First-principles data

Crystal & Space group & experimental value & Theory & Remark & Formation energy [eV per atom] \\
\hline
K$_{2}$PbBr$_{6}$ & I4/m & - & r2SCAN & - & -1.35 \\
Na$_{3}$MnCl$_{5}$ & I4/mcm & - & HSE06 & - & -1.72 \\
Pr$_{2}$Er$_{3}$Se$_{6}$ & C2/m & - & r2SCAN+rVV10 & - & -2.14 \\
Ba$_{6}$RuAg & P-31c & - & r2SCAN & - & 0.02 \\
Na$_{2}$TeO$_{4}$ & I4/mmm & Na2TeO4 (phase not stated): formation enthalpy -1270.7 kJ/mol (298 K) & SevenNet-0 (machine-learned potential) & - & -1.37 \\
PbZn$_{3}$Se$_{2}$Te$_{2}$ & Cm & - & LDA & - & -0.29 \\
KMnTiCl$_{6}$ & C2/c & - & r2SCAN+U+rVV10 & - & -1.90 \\
Ba2SrGa3 & P-1 & - & LDA & doubtful: it includes the strain energy of another functional's geometry & -0.38 \\
CaSc$_{2}$GaO & P4/mmm & - & r2SCAN & - & -1.54 \\
Tl$_{3}$CuNb$_{2}$Se$_{12}$ & P2$_{1}$/c & - & revPBE+D3 & D3 may have made this false & -0.41 \\
Zr2RhIr3Si4 & P-4m2 & - & r2SCAN & - & -1.01 \\
Ba$_{2}$Pd$_{5}$P$_{4}$ & Fmmm & - & r2SCAN & - & -0.80 \\
K$_{2}$VAs$_{2}$ & Ibam & - & r2SCAN+rVV10 & - & -0.66 \\
C$_{28}$H$_{30}$O$_{2}$S$_{2}$ & P-1 & - & r2SCAN+rVV10 & - & -0.10 \\
CaAlSiN3 & Cc & - & BLYP & - & -1.34 \\
hemimorphite (Zn$_{4}$Si$_{2}$O$_{7}$(OH)$_{2}$·H$_{2}$O) & - & formation enthalpy -3865 kJ/mol for Zn4Si2H4O10 (298.15 K, melt solution calorimetry) & vdW-DF-cx & - & -1.75 \\